First-principles data

crystal	space group	case	lab value	theory	remark	result
AuSr2Ge2	C2/m	-	-	r²SCAN	-	λ_dip (reflectance) 610 nm; reflectance R(λ_dip) 38 %
NbAm3O7	P-1	-	-	r²SCAN	-	net spin moment 1.6 Bohr magnetons per atom
Ti2TaAl3	Cmmm	-	-	PET-MAD-S 1.6 (machine-learned potential)	-	atomic volume 16 Å³ per atom
C14H12CuN6NiO2	C2/c	-	-	r2SCAN+rVV10	-	mean atoms-in-molecules (AIM) charge on Cu 1.24 e; mean atoms-in-molecules (AIM) charge on Ni 0.78 e; mean atoms-in-molecules (AIM) charge on C 0.39 e; mean atoms-in-molecules (AIM) charge on O -1.24 e; mean atoms-in-molecules (AIM) charge on N -1.40 e; mean atoms-in-molecules (AIM) charge on H 0.28 e
Mg3AlSn2	Cmmm	-	-	r²SCAN	-	shortest Mg–Sn bond length 3.04 Å; shortest Al–Sn bond length 3.09 Å
AuBiSeS	R3m	p-type transport	-	r2SCAN + SOC	The undoped crystal's own electrons and holes change the coefficient by 10 μV/K or more up to 10¹⁹ per cm³ at 600 K and up to 10²⁰ at 900 K, and the second set's often at heavier doping and lower temperature too. Those values, of which some even have their sign reversed, hang on the gap, and on giving electrons and holes the same relaxation time. r2SCAN usually makes a gap too narrow. HSE06 gives these bands a gap of 0.71 eV	Seebeck coefficient at 900 K and a carrier concentration of 1e+18 cm⁻³ -25 μV/K; Seebeck coefficient at 900 K and a carrier concentration of 1e+19 cm⁻³ 79 μV/K; Seebeck coefficient at 900 K and a carrier concentration of 1e+20 cm⁻³ 353 μV/K; Seebeck coefficient at 900 K and a carrier concentration of 1e+21 cm⁻³ 193 μV/K
ZnGa2Se3Te	C2	-	-	vdW-DF-cx	-	m_h* (harmonic average over directions) 0.272 m0
MoV2N3	P-62m	-	-	phonons alone in r2SCAN, at 300 K	-	electronic mean free path ℓ at T = 300 K calculated with r²SCAN 10.5 nm
Yb	P63/mmc	-	-	r²SCAN	-	mean atoms-in-molecules (AIM) charge on Yb 0.00 e
A7 antimony	-	-	volume = 30.14 Å³/atom (diffraction)	rev-vdW-DF2	-	atomic volume 31 Å³ per atom
Li3AlH6 (lithium hexahydroaluminate)	P21/c	-	-	r2SCAN shifted to the HSE06 gap	-	photon energy hν at the 1 per micron onset of direct absorption 5.33 eV; calculated E_onset − E_g 0.89 eV; photon energy hν at the 10 per micron onset of direct absorption 5.78 eV; linear absorption coefficient (direct transitions, 589 nm) 0.00 per μm; theoretical maximum power conversion efficiency of a 0.5 μm thick solar cell from direct absorption 0.0 %
MnSrSbF	P4/nmm	-	-	r²SCAN	-	per-axis rms displacement of Sr atoms from equilibrium at 0 K 0.044 Å; per-axis rms displacement of Mn atoms from equilibrium at 0 K 0.048 Å; per-axis rms displacement of Sb atoms from equilibrium at 0 K 0.039 Å; per-axis rms displacement of F atoms from equilibrium at 0 K 0.065 Å
F-43m GaN(110) on Imma Zn2SnO4(100) [spinel (110)]	-	-	-	r2SCAN+rVV10	-	work of separation (WoS) 1.98 J/m^2; shortest interatomic distance across the interface 1.86 Å; potential step due to the interface dipole -0.67 eV
Tl2K2Te2S	C2/m	-	-	r2SCAN+rVV10	-	formation energy per atom -0.7 eV per atom
IrLuH3	Cmcm	-	-	r²SCAN	-	unscreened free-electron (Drude) plasma energy 4.61 eV; lowest of the three principal unscreened plasma energies 0.77 eV; lowest volume plasmon energy E_p 2.69 eV; transparency window width above the plasmon energy 0.00 eV; α_s (opaque sample) 52 %
SnCaC2O6	R-3	biaxially strained by -1.5% in the (0001) plane	-	HSE	-	calculated band gap E_g 4.6 eV
CuLaSrGe3	Fmmm	-	-	r²SCAN	-	N_4d(E_F) of Sr in states/(eV·Sr atom) 0.63; N_5d(E_F) of La in states/(eV·La atom) 0.87; N_4f(E_F) of La in states/(eV·La atom) 0.11; N_3d(E_F) of Cu in states/(eV·Cu atom) 0.094; N_4s(E_F) of Ge in states/(eV·Ge atom) 0.015; N_4p(E_F) of Ge in states/(eV·Ge atom) 0.24
NiNb4Si	P4/mcc	-	-	r²SCAN	-	temperature coefficient of resistivity at 300 K 0.37 % per K; electrical resistivity at 77 K 13 micro-ohm cm; 8 nm wire resistivity at 300 K along the best of three axes 67 micro-ohm cm; 300 K current-weighted mean free path of conduction electrons 2.0 nm; Drude relaxation time at 300 K 6.9 fs; electronic thermal conductivity from the Wiedemann–Franz law at 300 K 7.9 W/m·K
Al2Se2S	I41md	at a temperature of 600 K	-	r2SCAN+rVV10	-	median phonon MFP for thermal transport 36 nm; median velocity of the phonons responsible for heat conduction 2.4 km/s; median relaxation time of heat-carrying phonons 15 ps
GaCu2Mg	Fm-3m	-	-	HSE	-	formation energy per atom -0.2 eV per atom
BeBaPH	P3m1	-	-	r²SCAN	-	energy separation ΔE to the next valence band 0.20 eV
RhBaPF	P4/nmm	-	-	r²SCAN	-	average interband contribution to Im(ε) in the 800–2500 nm range 4.7
MnCoSr2O6	I4/mmm	-	-	HSE	-	calculated band gap E_g 0.0 eV
Sc2La2Ge2N	I4/mmm	-	-	HSE	-	density of states within about 0.2 eV of the Fermi energy 0.596 states/eV per atom; modulus of rigidity (Hill average) 58.79 GPa; polycrystalline Young's modulus (Hill) 143.7 GPa; C11 183.5 GPa; C12 62.33 GPa; C13 32.73 GPa
C9H16O5Si2	C2/c	-	-	r2SCAN+rVV10	-	electron effective mass along a direction 18° from [10−1] 0.85 m0; m_e*[010] 1.1 m0; electron effective mass along a direction 5° from [101] 2.1 m0
Ga3Cu3TiHf2	Amm2	-	-	OFR2	doubtful: it includes the strain energy of another functional's geometry	formation energy per atom -0.4 eV per atom
GaY2SbO7	Imma	at a temperature of 300 K	-	r²SCAN	-	wavenumber below which modes carry 50% of the heat in a polycrystal with 100 nm grains 81 cm^-1; wavenumber below which modes carry 90% of the heat in a polycrystal with 100 nm grains 327 cm^-1
Ga2Mo2C	P63/mmc	-	bulk modulus = 139 GPa (synchrotron X-ray diffraction in a diamond anvil cell)	r²SCAN	-	shear modulus G 94.0 GPa; E-modulus 237 GPa; Poisson ratio 0.26; density ρ 7.89 g/cm³; hydrostatic bulk modulus 162 GPa; universal elastic anisotropy index 0.12
zinc-blende InP	F-43m	C on P's site next to a vacancy of P	-	r²SCAN	-	ε(2+/0) − E_v 0.17 eV
PtSr2H4	I4/mmm	biaxially strained by +1% in the (001) plane	-	LDA+SOC	-	energy relative to the unstrained structure 0.892 meV per atom; mean in-plane stress (negative in compression) 1.047 GPa
Ag3(NO3)2(N3)	Cmc21	holes	-	HSE06 + SOC	-	maximum S²σ/τ at 300 K 14 ×10¹⁰ W/(m K² s); maximum S²σ/τ at 600 K 24 ×10¹⁰ W/(m K² s); maximum S²σ/τ at 900 K 26 ×10¹⁰ W/(m K² s)
UHg2TlF6	Fm-3m	-	-	r2SCAN+U	-	mean Bader basin volume V_Bader of Tl 31.9 Å^3; mean Bader basin volume V_Bader of Hg 44.2 Å^3; mean Bader basin volume V_Bader of U 15.3 Å^3; mean Bader basin volume V_Bader of F 17.0 Å^3